r²SCAN+rVV10 gives RhSeCl (P63mc) a calculated VBM–CBM gap of 1.46 eV. When it is measured, the band gap is 1.4 eV (powder, 295 K, transmission EELS onset).
DFT-PBEsol predicts that TiCoCu2 (P4mm) (remark: without LO-TO splitting) has a highest optical phonon frequency at Γ of 294 cm-1.
DFT-r2SCAN gives trigonal Ni2BeSi2 (P-3m1) a lowest plasma frequency ω_p along any direction of 5.22 eV, an ω_p (maximum over directions) of 5.38 eV, an rms Fermi velocity of 7.46 10⁵ m/s, a ρλ product of 13.5 10⁻¹⁶ Ω m², a minimum ρλ over the transport axes of 12.5 10⁻¹⁶ Ω m² and a (ρλ)_max (worst axis) of 14.1 10⁻¹⁶ Ω m².
DFT-PBEsol predicts that the (11-20) face of trigonal PtCu2 (P-3m1) (t_film = 5.4 Å) has a mean density of states in a window of roughly ±0.2 eV centred on E_F of 0.417 states/eV per atom.
DFT-PBEsol predicts that AuCu3-type ThSn3 (Pm-3m) has a logarithmic average phonon frequency ω_log of 9.3 meV, a defect-free London length λ_L of 35 nm, a clean-limit coherence length of 470 nm, a superconducting gap variation over the Fermi surface of 37 % and a λ × mean-squared phonon energy of 71 meV².
DFT-r2SCAN predicts that monoclinic CuBSeS (Cc) has a formation enthalpy of -0.31 eV per atom.
r²SCAN+rVV10 predicts that orthorhombic KCo2Se2Br2 (Immm) has a maximum on-site magnetic moment of 1.05 μ_B, a net magnetization of 0.00 T, an abs(P(E_F)) of 0.0 % and a ferromagnetic stabilization energy relative to the lowest competing magnetic order of -23 meV per magnetic atom.
PBE0@PBE gives rhombohedral MgCaO2 (R-3m) a calculated VBM–CBM gap of 6.87 eV.
DFT-PBEsol predicts that a 2D form of hafnium disulfide has an orientationally averaged effective hole mass (harmonic average) of 0.237 m_e.
PET-OMat-S (machine-learned potential) gives cubic antiperovskite Sr3NSb (under an applied pressure of 3 GPa) an average volume per atom of 26.8 Å³ per atom.
DFT-r2SCAN predicts that orthorhombic sodium molybdate (Cmcm) has a self-trapping energy E_ST for electrons of 1.13 eV, an electron polaron level below the CBM of 2.50 eV and a Mo-site electron polaron level below the conduction band edge of 2.50 eV.
DFT (LDA) predicts that a 2D form of monoclinic BiSbS3 (C2/m) (layer count 1) has a cleaving energy of 0.39 J m-2.
DFT-r2SCAN gives hexagonal NaSc2TaC2 (P63/mmc) (spin-unpolarized) a formation enthalpy of -0.55 eV per atom.
r²SCAN+rVV10 gives monoclinic VSbO5 (P21/m) an average volume per atom of 11.6 Å³ per atom.
linear response in PBEsol predicts that TiRh3H (Pm-3m) has an electron-phonon coupling parameter λ_el-ph of 0.25.
DFT-r2SCAN predicts that tetragonal Ce3O2N2Te (P-4m2) has an average volume per atom of 17.9 Å³ per atom.
a test of r²SCAN+U's magnetic order (no splitting calculated) gives trigonal Li2CrO2F (P-3m1) an average altermagnetic splitting ⟨ΔE⟩ from HSE06 of 0.000 eV.
DFT-r2SCAN gives trigonal VCuBe4 (P-3m1) a volumetric mass density of 4.49 g/cm^3, an energy relative to competing phases of 20 meV per atom, a cohesive energy of 4.14 eV per atom and a D(E_F) of 0.53 per eV per atom.
DFT-r2SCAN predicts that cubic LiScMgPt (F-43m) has a formation enthalpy of -0.72 eV per atom.
DFT-PBEsol predicts that c-boron nitride ([110] axis strained uniaxially by -3%) has a polycrystalline longitudinal sound velocity of 16.31 km s⁻¹, a transverse elastic wave velocity in the polycrystal of 10.59 km s⁻¹ and a Debye temperature from elastic constants of 1933 K. When unstrained BN (zinc blende, F-43m) is measured, the longitudinal speed of sound is 16000 m/s (orientational average, inelastic X-ray scattering). When unstrained BN (zincblende, F-43m) is measured, the transverse speed of sound is 10780 m/s (orientational average, from measured elastic moduli) and the Debye temperature is 1700 K.
r²SCAN+rVV10 gives rhombohedral NdAgSe2 (R-3m) an average volume per atom of 25.0 Å³ per atom.
HSE06@PBE predicts that rhombohedral GaInO3 (R3c) (-1.5% isotropic strain within the (0001) plane) has a calculated smallest direct gap of 3.144 eV. Measurements on unstrained GaInO3 (β-Ga2O3 type, C2/m) find a band gap of 3.3 eV (approximate).
DFT (LDA) gives tetragonal Zr2Ir (I4/mcm) a formation enthalpy of -0.68 eV per atom.
DFT-PBE predicts that rhombohedral LuScPt2Bi2 (R3m) has a mean density of states in a window of roughly ±0.4 eV centred on E_F of 0.105 states/eV per atom.